Simulation summary

NbVCo (Amm2, orthorhombic) was studied in DFT (r2SCAN), where its g(E$_F$) equals 0.86 per eV per atom.
InCoSb (F-43m) was studied in SevenNet-0 (machine-learned potential) (remark: without LO-TO splitting), where its highest optical phonon frequency at Γ equals 134 cm⁻¹.
Hf4Ru5Ga (P4/mmm) was studied in DFT-PBEsol, where its volume per atom equals 16 Å3/atom.
lanthanum phosphate (P2$_1$/c, monoclinic) was studied in vdW-DF-cx, where its bulk modulus equals 115 GPa. In the lab, LaPO4 (P21/c) shows a bulk modulus of 117 GPa (polycrystal).